Computed values

With DFT (PBEsol), we obtain for Ba2OBrI (space group C2/m) a total (electronic + ionic) dielectric constant of 7.
Calculations on CsAc2AgS4 (space group Cmcm) with r²SCAN+rVV10 yield an electric field gradient V_zz at Ac of 7.15 ×10²¹ V/m² and an Ac quadrupolar asymmetry parameter η_Q of 0.17.
Calculations on holes in C6H3CsN2O6 (space group P-1) with r²SCAN + SOC (remark: The holes are so heavy that they may hop rather than move in bands, which the calculation assumes) yield a largest ratio of power factor to scattering time at 300 K of 4.7 ×10¹⁰ W/(m K² s), a largest ratio of power factor to scattering time at 600 K of 5.0 ×10¹⁰ W/(m K² s) and a largest ratio of power factor to scattering time at 900 K of 4.4 ×10¹⁰ W/(m K² s).
With r2SCAN meta-GGA, we obtain for CoRh2Se2S2 (space group Imma) a unit-cell parameter a of 6.924 Å, a b-axis length of 7.009 Å, a cell parameter along the c axis of 9.865 Å, a mass density of 6.753 g/cm3 and a mean nearest-neighbour distance of 2.240 Å.
With r2SCAN meta-GGA, we obtain for KTbS2 (space group R-3m) a bulk modulus B_0 of 47 GPa.
With PBEsol+DMFT, we obtain for MoPt2 (space group I4/mmm) (cell parameters taken from TaPt2) a long-time d-shell moment in the paramagnet (maximum over sites) of 0.401 Bohr magnetons, a largest instantaneous d-shell moment m_inst of 1.850 Bohr magnetons and an effective mass enhancement of 1.338.
Calculations on CaPd2Al9 (space group I4_1/amd) with r2SCAN meta-GGA yield a mean Ca Bader volume of 14.6 Å³, a mean Pd Bader volume of 29.4 Å³ and a mean Al Bader volume of 14.6 Å³.
With a hybrid's calculation of manganese's light (HSE06 ΔSCF on r²SCAN+U's structure, scaled to measurement), we obtain for CaZn2F6 (space group P-31m) a luminescence energy of divalent manganese of 2.085 eV.
With r2SCAN meta-GGA, we obtain for ErCr4Al8 (space group I4/mmm) a critical strain at the ideal tensile strength of 28 % and a theoretical tensile strength along c of 15.1 GPa.
With r²SCAN shifted to the HSE06 gap, we obtain for tarbuttite (zinc hydroxyphosphate) a threshold energy for direct absorption of 1 per micrometer of 6.05 eV, a theoretical absorption onset relative to the band gap of 0.67 eV, a threshold energy for direct absorption of 10 per micrometer of 7.16 eV, an α_direct at λ = 589 nm of 0.00 per μm and an ideal solar conversion efficiency of a 0.5 micron thick PV cell without phonon-assisted absorption of 0.0 %.
With r2SCAN meta-GGA, we obtain for RhAuIn2 (space group P4/mmm) an orbital-resolved DOS at E_F for Rh 4d (eV⁻¹ per Rh atom) of 0.82, an orbital-resolved DOS at E_F for Au 5d (eV⁻¹ per Au atom) of 0.081, an orbital-resolved DOS at E_F for In 5s (eV⁻¹ per In atom) of 0.14 and an orbital-resolved DOS at E_F for In 5p (eV⁻¹ per In atom) of 0.26.
With r²SCAN+rVV10 with HSE06 band edges, we obtain for zirconium diselenide/W0.25Mo0.75Te2 bilayer (remark: unreliable, as it has next to no gap; this method failed a lab check: barrier for holes) an E_v(W0.25Mo0.75Te2) - E_v(ZrSe2) of 0.844 eV.
Calculations on BaGe3Se4 (space group Pm) with r²SCAN+rVV10 yield a distance to the convex hull of 107 meV atom⁻¹, a cohesive energy of 3.87 eV atom⁻¹ and a mass density of 5.30 g/cm3.
Calculations on VRhGa2 (space group Fm-3m) with r2SCAN meta-GGA yield a net spin moment of 0.7 Bohr magnetons per atom.
With r²SCAN+rVV10, we obtain for the (10-1) surface of C2H10F10N2Np2 (space group C2/c) (ending in F (out of H2F) over F, 2 H (out of H2F) and F) a direction-averaged surface stress (tensile positive) of 0.9 N/m.
Calculations on Tl2UO2F4 (space group C2/m) with r²SCAN+rVV10 yield an electric field gradient V_zz at Tl of -4.70 ×10²¹ V/m², a Tl quadrupolar asymmetry parameter η_Q of 0.10, an electric field gradient V_zz at U of 80.1 ×10²¹ V/m², a U quadrupolar asymmetry parameter η_Q of 0.47, an electric field gradient V_zz at O of 1.43 ×10²¹ V/m² and an O quadrupolar asymmetry parameter η_Q of 0.24.